Computed values

As measured, Na (Im-3m) at ambient pressure has a volume of 37.71 Å³/atom (5 K, diffraction). body-centered cubic Na (at 6 GPa) was studied in revTPSS, where its volume equals 24.9 Å³ per atom. AlAuMg (Pnma) was studied in r²SCAN, where its bulk modulus equals 94 GPa. Within r²SCAN+U, CoO<sub>8</sub>Re<sub>2</sub> (P-3m1) is found to have a calculated least direct gap of 3.13 eV. Within r²SCAN, RePdAl2 (Fm-3m) is found to have a volume of 13.9 Å³ per atom.